First-principles data

Ba₂CuPdO₄ (P2₁/m, monoclinic) by r2SCAN+rVV10 → largest atomic moment 0.48 μB, magnetisation 0.00 T, lead of parallel spins over the best other order -72 meV per magnetic atom
RbMnTe₂ (I-4m2, tetragonal) by DFT (r2SCAN) → largest atomic moment 4.16 μB, magnetisation 0.33 T, size of the spin polarisation at Fermi level 100 %, lead of parallel spins over the best other order 31 meV per magnetic atom
RbGd₂F₇ (P-42₁m, tetragonal) by DFT-PBE → largest atomic moment 6.80 μB, magnetisation 0.00 T, lead of parallel spins over the best other order -1 meV per magnetic atom
hexagonal Gd2O2S (P-3m1) by r2SCAN+rVV10 → largest atomic moment 6.86 μB, magnetisation 0.00 T, lead of parallel spins over the best other order -6 meV per magnetic atom [lab value: ordered moment 6.78 μB (powder, for Gd, 1.8 K, magnetisation plateau above 12 T)]
YRhSi (P4/nmm, tetragonal) by r2SCAN+rVV10 → largest atomic moment 0.10 μB, magnetisation 0.06 T, size of the spin polarisation at Fermi level 26 %, lead of parallel spins over the best other order 16.3 meV per magnetic atom
Mn₂Cu₃Si (P6₃/mmc, hexagonal) by DFT (r2SCAN) → largest atomic moment 4.00 μB, magnetisation 0.00 T, size of the spin polarisation at Fermi level 0.0 %, lead of parallel spins over the best other order -117 meV per magnetic atom
Be3Cr2F12 (R-3) by r2SCAN+U+rVV10 → largest atomic moment 2.39 μB, magnetisation 0.21 T, lead of parallel spins over the best other order -1 meV per magnetic atom
Fe₉NbO₁₆ (Pc, monoclinic) by r2SCAN+U → largest atomic moment 3.96 μB, magnetisation 0.00 T, lead of parallel spins over the best other order -144 meV per magnetic atom